Formula, Symmetry, Case, Functional, Result, measured
zirconium disulfide, Fd-3m, at T = 600 K, DFT (r2SCAN), phonon frequency below which 50% of the heat is carried 41 cm⁻¹; phonon frequency below which 90% of the heat is carried 83 cm⁻¹, -
AgSc2AsSe2, I-4m2, +3% uniaxial strain along [100], DFT (PBEsol), lowest zone-center optical phonon frequency (negative if imaginary) 19.73 cm⁻¹; mean clamped-ion dielectric constant 8.185; long-wavelength index of refraction (isotropic average) 2.861, -
C13H14F3NO3, P21, -, r2SCAN+rVV10, hull distance 222 meV atom⁻¹; atomization energy per atom 4.84 eV per atom; density 1.52 g/cm3, -
rhombohedral BaTiO3, R3m, -, DFT (r2SCAN), lattice parameter along the a axis 5.677 Å; c-axis length 6.980 Å; density 5.962 g/cm3; average nearest-neighbor distance 2.068 Å, "a = 5.654, c = 6.954 Å (diffraction); BaTiO3 (tetragonal, P4mm): density = 5.9988 g/cm³ (single crystal, 298 K)"
Cs2Li2CdCl6, C2/m, -, r2SCAN + spin-orbit coupling, spin splitting of the valence band 0.00 meV; valence-band spin-splitting coefficient α 0.00 eV Å; spin splitting Δ_CB 0.00 meV; spin-splitting strength α in the conduction band 0.00 eV Å, -
Al3 Ge2 Sc3 Zn1, P-62m, -, DFT (r2SCAN), real permittivity ε′ at 633 nm 12; imaginary part of the dielectric function at 633 nm 29, -
C8H6N3NaO2, C2/c, -, r2SCAN+rVV10, hull distance 226 meV atom⁻¹; atomization energy per atom 5.12 eV per atom; density 1.68 g/cm3, -
Mg1 Ni1 Ti1 Zn1, F-43m, -, DFT (r2SCAN), perceptual lightness L* 77; a* value -4; yellowness (b*) 1; metric chroma C*_ab 4, -
Be3 F12 O16 Se1 Te8, Pm, -, vdW-DF-cx, average volume per atom 14 Å3/atom, -
In4Te3(010)/YNiBi(110) interface, -, -, r2SCAN+rVV10, ideal work of separation 1.20 J/m^2; shortest interatomic distance across the interface 2.47 Å; interface dipole (ID) 0.634 eV, -
In1 Sb5 V3, P6/mmm, -, r2SCAN+rVV10, total spin moment M_spin with spin–orbit coupling (SOC) 0.50 μB per formula unit, -
Au1 Cu1 Mn1 Zn1, F-43m, -, DFT (r2SCAN), "abs. cross section per particle volume (small sphere in water, 400–700 nm) 31 μm²/μm³; abs. cross section per particle volume (small sphere in water, 700–1350 nm) 2.1 μm²/μm³", -